Calculated properties

| compound | space group | case | functional | result | observed |
|---|---|---|---|---|---|
| chalcopyrite magnesium silicon phosphide | I-42d | -1.5% uniaxial strain along [110] | r2SCAN | volume 20.7 Å³/atom | unstrained MgSiP2 (I-42d): volume 20.65 Å³/atom (diffraction) |
| Ru2Pt3 | R-3m | +0.8% biaxial strain in the (0001) plane | PET-OMat-S (machine-learned potential) | energy relative to the unstrained cell 2.920 meV/atom; mean in-plane stress, positive in tension 3.862 GPa | - |
| LaAgTeS | R-3m | (10-14) face, AgS termination above LaTe | r²SCAN+rVV10 | tensile surface stress averaged over directions 1.0 N/m | - |
| TiAg<sub>4</sub>Zn<sub>5</sub> | P4/mmm | - | r2SCAN | reflectance (450 nm) 60 %; reflectance (550 nm) 65 %; reflectance (633 nm) 64 %; reflectance (650 nm) 64 % | - |
| NaCu(SO4)F | C2/c | - | r2SCAN | elastic constant (C11) 68.8 GPa; elastic constant (C12) 30.0 GPa; elastic constant (C13) 24.1 GPa; elastic constant (C22) 161 GPa; elastic constant (C23) 40.4 GPa; elastic constant (C33) 125 GPa | - |
| MgNi<sub>2</sub>In | P6<sub>3</sub>/mmc | - | r2SCAN | mean Bader charge (Mg) 1.57 e; mean Bader charge (Ni) -0.82 e; mean Bader charge (In) 0.08 e | - |
| Li<sub>2</sub>CrPaSe<sub>4</sub> | P2/m | - | r2SCAN | computed band gap with spin-orbit coupling 0.00 eV | - |
| BaMg<sub>2</sub>Sn<sub>2</sub> | P4/nmm | electrons in the conduction band | HSE06+SOC | Seebeck coefficient at 300 K (doping 1e+20 per cm³) 2 μV/K | - |
| La<sub>2</sub>MgRh<sub>3</sub>As<sub>4</sub> | P-4m2 | - | r2SCAN | interband ε2 (3 eV) 13; interband ε2 (5 eV) 8.4 | - |
| R-3m B6O(0001) on Fd-3m Si(100), fit 2 | - | - | r²SCAN+rVV10 with HSE06 band edges | valence offset (film less substrate) -1.88 eV; conduction offset (film less substrate) -0.187 eV | - |
| YAB (YAl3(BO3)4) | R32 | - | MS2, Reuss's bound, as under hydrostatic pressure | bulk modulus 193 GPa | - |
| La2RhPt3Sn4 | P-4m2 | - | r2SCAN | mean Bader basin volume (La) 22.8 Å³; mean Bader basin volume (Rh) 21.7 Å³; mean Bader basin volume (Pt) 25.9 Å³; mean Bader basin volume (Sn) 20.0 Å³ | - |